When KTlSn (C2/m, monoclinic) is calculated with DFT-r2SCAN, the average volume per atom is 33.2 Å3/atom.

When CaGa4O7 (C2/c) is measured, the volume is 13.36 Å³/atom (diffraction). We ran GFN1-xTB (tight binding) on CaGa4O7 (C2/c, monoclinic) and found that its average volume per atom is 13.3 Å3/atom.

When Y2CoRuZn (Imm2, orthorhombic) is calculated with DFT-r2SCAN, the average volume per atom is 19.3 Å3/atom.

When LiNbO3-type ZnSnO3 (R3c, rhombohedral) (biaxial ε∥ = -0.75%, (11-20) plane) is calculated with PET-OMat-S (machine-learned potential), the average volume per atom is 11.7 Å3/atom.

When a substitutionally disordered alloy of AgAl(Te0.75S0.25)2 (I-42d, tetragonal) is calculated with r²SCAN+rVV10, the average volume per atom is 27.6 Å3/atom.

We ran r²SCAN+rVV10 on Nd2BiO2 (Cmce, orthorhombic) and found that its average volume per atom is 22.3 Å3/atom.

When BaLaMn2S5 (P4/mmm, tetragonal) (at 8 GPa) is calculated with WC, the average volume per atom is 18.8 Å3/atom.

When TlIn(PO4)F (Pna21) is calculated with DFT-HSE06, the average volume per atom is 15.8 Å3/atom.